Computed values

formula & symmetry & case & functional & remark & atomic volume [A^3/atom] & observed \\
\hline
Y$_4$Si$_5$Ge & C2/m, monoclinic & -1% uniaxial strain along [001] & MACE-MPA-0 (machine-learned potential) & - & 20.3 & - \\
C$_{14}$H$_{10}$N$_2$ & P2$_1$/c, monoclinic & - & r²SCAN+D4 & - & 9.0 & volume 9.51 Å³/atom (296 K, diffraction) \\
Zn$_4$SSe$_2$Te & R3m, rhombohedral & - & DFT-PBEsol & - & 18.7 & - \\
CaLa$_2$SbN & P4/mmm, tetragonal & - & r²SCAN+rVV10 & - & 24.9 & - \\
Li$_4$MgN$_2$ & R-3m, rhombohedral & - & DFT (LDA) & - & 10.4 & - \\
CeSF & P4/nmm, tetragonal & -0.75% biaxial strain in the (001) plane & PET-OMat-S (machine-learned potential) & - & 18.2 & unstrained CeSF (P4/nmm): volume 18.58 Å³/atom (diffraction) \\
CuGaI$_4$ & I-4, tetragonal & at 1 GPa & DFT-r2SCAN & - & 34.8 & CuGaI4 (I-4) at ambient pressure: volume 35.91 Å³/atom (diffraction) \\
Ti$_4$Fe$_2$Ir$_4$Pd$_2$ZnGa$_3$ & Fmm2, orthorhombic & - & DFT-PBEsol & - & 13.7 & - \\
Zr$_3$Fe$_2$Cu & Cmmm, orthorhombic & +1% biaxial strain in the (001) plane & EAM (force field) & - & 15.9 & - \\
Sc$_6$WO$_{12}$ & R-3, rhombohedral & at 4.5 GPa & DFT-r2SCAN & - & 11.2 & Sc6WO12 (R-3) at ambient pressure: volume 11.66 Å³/atom (diffraction) \\
Hf$_3$Zr$_2$Si$_4$ & P4$_1$2$_1$2, tetragonal & - & DFT-r2SCAN & - & 18.0 & - \\
YMoW3Cu3O12 & R-3 & - & DFT-PBEsol & - & 10.7 & - \\
MoRe$_3$CN & P3m1, trigonal & - & DFT-r2SCAN & - & 11.6 & - \\
HfNb2Mo & Immm & - & DFT-PBEsol & - & 17.7 & - \\
C$_{11}$H$_6$Li$_2$N$_6$O & Ima2, orthorhombic & - & r²SCAN+rVV10 & - & 12.7 & - \\
CaGa$_2$S$_4$ & P2$_1$/c, monoclinic & - & DFT-r2SCAN & - & 22.8 & volume 22.55 Å³/atom (270 K, diffraction) \\
Ca$_2$AgAu$_2$ & Immm, orthorhombic & - & DFT-r2SCAN & - & 23.5 & - \\
K$_2$AuAt & P2$_1$/m, monoclinic & - & r²SCAN+rVV10 & - & 37.9 & - \\
SnTaO3 & C2 & - & DFT-r2SCAN & - & 16.7 & SnTaO3 (Pm-3m): volume 11.68 Å³/atom (diffraction) \\
Ti$_2$TaS$_5$Se & P3m1, trigonal & - & rVV10 & - & 20.1 & - \\
NaSnS$_2$ & R-3m, rhombohedral & - & PET-MAD-S 1.6 (machine-learned potential) & - & 22.1 & - \\
K$_3$Sb$_2$Cl$_9$ & P-3m1, trigonal & - & r²SCAN+rVV10 & - & 30.1 & - \\
Cd$_3$ZnTe$_2$Se$_2$ & P1, triclinic & - & DFT-PBEsol & - & 29.4 & - \\
In3BN2P2 & P-4m2 & - & DFT-r2SCAN & - & 16.8 & - \\
Cu$_2$PtSe$_4$ & Imma, orthorhombic & - & DFT-r2SCAN & - & 19.9 & - \\
Ca$_2$IrNi$_3$P$_4$ & P-4m2, tetragonal & at 8 GPa & DFT-HSE06 & - & 13.8 & - \\
Cs2Li2ThO4 & C2/m & - & r²SCAN0 & - & 17.3 & - \\
KLiSe & P4/nmm, tetragonal & - & PET-OMAD-S (machine-learned potential) & - & 23.8 & volume 24.62 Å³/atom (diffraction) \\
Dy$_2$PdCu & P2$_1$/m, monoclinic & - & DFT-r2SCAN & - & 21.6 & - \\
Fe4PtNi3 & C2/m & - & DFT-PBEsol & - & 11.5 & - \\
TiCr$_2$Co$_9$ & P4/mmm, tetragonal & - & MACE-MPA-0 (machine-learned potential) & - & 11.2 & - \\
Rh$_3$CoGa$_2$ & P2/m, monoclinic & - & DFT-PBEsol & doubtful: it relaxed to a cell whose proportions differ from the given one's by over 8% & 13.0 & - \\